Crystal	Space group	System	Method	Result	measured
LuOF	F-43m	-	PBEsol, harmonic	ratio of the lowest phonon gap's upper edge to its lower (1 if there is no gap) by PBEsol 1; zero-point energy by PBEsol 53.7 meV per atom; vibrational entropy at 298 K by PBEsol 69.0 J/(mol K); harmonic heat capacity at 298 K by PBEsol 62.4 J/(mol K)	-
tetragonal PbTiO3	P4mm	at 5 GPa	PET-OMAD-S (machine-learned potential)	lowest optical phonon at the zone centre (negative if imaginary) 62.99 cm⁻¹; mean linear thermal expansion coefficient at 300 K 2.389 10⁻⁶/K; mean Grüneisen parameter at 300 K 0.331; heat capacity at constant pressure at 300 K 102.25 J/(mol K); entropy at 298.15 K 125.70 J/(mol K)	PbTiO3 (P4mm) at ambient pressure: heat capacity 104.4 J/(mol K) (298 K), standard entropy 112 J/(mol K) (298 K); PbTiO3 (P4mm) at ambient pressure: linear thermal expansion coefficient -6.63 10⁻⁶/K (298 to 763 K, mean coefficient of the unit-cell volume)